DFT results

* OS<sub>2</sub>Y<sub>2</sub> (P2<sub>1</sub>/c, monoclinic): r2SCAN shifted to the HSE06 gap refractive index at long wavelengths 2.35, electronic permittivity 5.52, refractive index at 589 nm 2.45, birefringence at long wavelengths 0.063, birefringence at 589 nm 0.073, Abbe number 19
* BaLaAuTe2Se (Cmcm): r2SCAN + SOC (remark: The undoped crystal's own electrons and holes change the coefficient by 10 μV/K or more up to 10¹⁸ per cm³ at 900 K, and the second set's often at heavier doping and lower temperature too. Those values hang on the gap, and on giving electrons and holes the same relaxation time. r2SCAN usually makes a gap too narrow. HSE06 gives these bands a gap of 1.31 eV) undoped conductivity over relaxation time (600 K) 9.7e-05 ×10¹⁸ per Ω m s, undoped conductivity over relaxation time (900 K) 0.0064 ×10¹⁸ per Ω m s
* Ba<sub>4</sub>F<sub>2</sub>O<sub>3</sub> (C2/m, monoclinic), CB electrons: HSE06 + SOC Seebeck coefficient at 300 K (doping 1e+18 per cm³) -458 μV/K, Seebeck coefficient at 300 K (doping 1e+19 per cm³) -270 μV/K, Seebeck coefficient at 300 K (doping 1e+20 per cm³) -133 μV/K, Seebeck coefficient at 300 K (doping 1e+21 per cm³) -25 μV/K
* Mg5Ta3N8 (R-3m): r2SCAN shear modulus 157 GPa, Young's modulus 377 GPa, Poisson ratio 0.20, density 7.78 g/cm³, hydrostatic bulk modulus 212 GPa, universal anisotropy index 0.25
* Ru<sub>2</sub>ScTa (Fm-3m, cubic), (221) surface: r2SCAN+rVV10 surface energy 3.06 J/m²
* Co<sub>8</sub>Sc<sub>3</sub>Sn (P3m1, trigonal): r2SCAN log moment slope with log volume 0.77
* OSe<sub>3</sub>Te (P1, triclinic), As-on-Se substitution (AsSe) (site 4 of 6), 1 out of 18: PBEsol substitution energy 0.99 eV
* amorphous HfO<sub>2</sub> with a crystalline Au metal gate, with 4.5 interfacial O atoms per nm²: r2SCAN with HSE06 band edges (remark: a learned potential made the glass; doubtful) hole barrier 1.245 eV
* CaNi4Al8 (I4/mmm): r2SCAN elastic constant (C11) 278 GPa, elastic constant (C12) 56.3 GPa, elastic constant (C13) 51.5 GPa, elastic constant (C33) 260 GPa, elastic constant (C44) 74.8 GPa, elastic constant (C66) 86.1 GPa
* Er3CuGeS7 (P63), at 300 K: r2SCAN lattice thermal conductivity within one 100 nm grain (a) 1.2 W/(m K), lattice thermal conductivity within one 100 nm grain (b) 1.2 W/(m K), lattice thermal conductivity within one 100 nm grain (c) 1.5 W/(m K)
* Mg3V2O8 (R-3m), Al on Mg's site: r2SCAN with HSE06 band edges (remark: further charges may be stable) unpaired electrons (charge +1) 0.00, unpaired electrons (charge 0) 1
* diindium pentatelluride(I): r2SCAN+rVV10 mean phonon frequency (In) 111 cm-1, mean phonon frequency (Te) 94 cm-1
* Co<sub>2</sub>Ni (Cmcm, orthorhombic): r2SCAN + SOC orbital moments (spins along a, Co) 0.074 μB, orbital moments (spins along a, Ni) 0.038 μB, orbital moments (spins along b, Co) 0.068 μB, orbital moments (spins along b, Ni) 0.039 μB
* Fe3Pt4Si (I4/mmm): PBEsol transverse speed of sound in a polycrystal 2.360 km/s, elastic Debye temperature 331.5 K
* In<sub>4</sub>IrY (Cmcm, orthorhombic): r2SCAN mean Bader charge (Y) 1.67 e, mean Bader charge (Ir) -1.64 e, mean Bader charge (In) -0.01 e
* BiErNa<sub>2</sub>S<sub>4</sub> (P2/m, monoclinic): HSE06 (remark: 4f levels left out) calculated band gap 2.75 eV
* MnO<sub>4</sub>Sb (Cmmm, orthorhombic): r2SCAN+U volume 11.4 Å³ per atom
* AgSbY (F-43m, cubic), (210) surface: r2SCAN+rVV10 work function 3.91 eV
* Mo<sub>3</sub>S<sub>2</sub>Se<sub>6</sub>Ti (P3m1, trigonal), Cr-on-Mo substitution (CrMo) (site 2 of 3), 1 out of 12: rVV10 density of states within about 0.4 eV of the Fermi level 0.177 states/eV per atom
* BaCa<sub>2</sub>I<sub>8</sub>Pb (P2/m, monoclinic): r2SCAN+rVV10 formation energy -1.57 eV per atom
* AuCdF<sub>5</sub> (P-1, triclinic), -0.75% biaxial strain parallel to (001): G0W0+BSE binding energy of the lowest direct exciton 4.353 eV, energy of the lowest bright exciton 5.577 eV, refractive index at 589 nm with excitons 1.531
* Ba<sub>2</sub>Nb<sub>2</sub>O<sub>7</sub> (Cmc2<sub>1</sub>, orthorhombic): r2SCAN highest phonon frequency 878 cm-1, highest longitudinal phonon frequency at gamma 874 cm-1, mean phonon frequency 321 cm-1, Debye temperature of the mean phonon frequency 617 K, widest phonon gap 24 cm-1, zero point energy 59.8 meV/atom
* melilite-type Ge<sub>2</sub>OS<sub>6</sub>Sr<sub>2</sub>Zn: r2SCAN shear modulus 25.5 GPa, Young's modulus 65.3 GPa, Poisson ratio 0.28, density 3.57 g/cm³, hydrostatic bulk modulus 49.4 GPa, universal anisotropy index 0.11; vs lab value: density 3.588 g/cm³ (tetragonal, calculated from X-ray cell)
* CoH<sub>3</sub>Sc (Cmcm, orthorhombic): r2SCAN formation energy -0.50 eV per atom
* amorphous Ge<sub>0.11</sub>Se<sub>0.81</sub>S<sub>0.08</sub>: r2SCAN+rVV10 (remark: a learned potential made the glass; this method failed its lab check; its conductivities tend to be low) Allen-Feldman thermal conductivity (100 K) 0.116 W/(m K), Allen-Feldman thermal conductivity (150 K) 0.122 W/(m K), Allen-Feldman thermal conductivity (200 K) 0.124 W/(m K), Allen-Feldman thermal conductivity (250 K) 0.125 W/(m K), Allen-Feldman thermal conductivity (400 K) 0.126 W/(m K), Allen-Feldman thermal conductivity (500 K) 0.126 W/(m K)
* In<sub>4</sub>Li<sub>2</sub>Nd<sub>3</sub> (Amm2, orthorhombic), (001) surface: r2SCAN surface energy 0.92 J/m²
* strontium yttrium oxide (Pnma, orthorhombic), Zr-on-Y substitution (ZrY), Wyckoff position 4c at (0.08, 0.25, 0.89): r2SCAN with HSE06 band edges (remark: further charges may be stable) transition level above valence band (+1/0) 4.78 eV, transition level below conduction band (+1/0) 0.53 eV
* B<sub>2</sub>Ga (P6/mmm, hexagonal), fixed AlB<sub>2</sub> cell: rVV10 lowest optical phonon at the zone centre (negative if imaginary) 160.8 cm⁻¹
* Al<sub>5</sub>Mg<sub>3</sub>Sr<sub>4</sub> (P6<sub>3</sub>/mmc, hexagonal): r2SCAN interband ε2 (0.5 eV) 63, interband ε2 (0.75 eV) 49, interband ε2 (1 eV) 47, interband ε2 (1.25 eV) 39, interband ε2 (1.5 eV) 30, interband ε2 (2 eV) 20
* Br<sub>2</sub>PtS (P2<sub>1</sub>/m, monoclinic), +2% biaxial strain parallel to (100): LDA volume 22.8 Å³ per atom
* At<sub>3</sub>FrK<sub>2</sub> (P-3m1, trigonal): r2SCAN+rVV10 field gradient Vzz (Fr) -10.2 ×10²¹ V/m², field gradient's asymmetry (Fr) 0.00, field gradient Vzz (K) 0.25 ×10²¹ V/m², field gradient's asymmetry (K) 0.00, quadrupole coupling size (K) 0.370 MHz, highest NQR line (K) 0.185 MHz
* C<sub>4</sub>H<sub>6</sub>CuN<sub>3</sub> (I-42d, tetragonal): r2SCAN+rVV10 volume 8.7 Å³ per atom; vs lab value: volume 9.29 Å³/atom (293 K, diffraction)